Calculated properties

r²SCAN + spin-orbit coupling gives holes in TaSbF10 (P-1) (remark: The holes are so heavy that they may hop rather than move in bands, which the calculation assumes) a Seebeck coefficient at 900 K and a carrier concentration of 1e+18 cm⁻³ of 917 μV K⁻¹, a Seebeck coefficient at 900 K and a carrier concentration of 1e+19 cm⁻³ of 718 μV K⁻¹, a Seebeck coefficient at 900 K and a carrier concentration of 1e+20 cm⁻³ of 520 μV K⁻¹ and a Seebeck coefficient at 900 K and a carrier concentration of 1e+21 cm⁻³ of 323 μV K⁻¹. HSE06 predicts that Ti2AlC MAX phase (P63/mmc) has a DOS within ~0.2 eV of E$_F$ of 0.239 states/eV per atom, a G$_{Hill}$ of 130.1 GPa, an E$_{Hill}$ of 304.1 GPa, a C11 of 341.6 GPa, a C12 of 69.69 GPa and a C13 of 63.47 GPa. Measurements on it find a shear modulus of 118 GPa and a Young's modulus of 277.6 GPa (300 K, resonant ultrasound spectroscopy).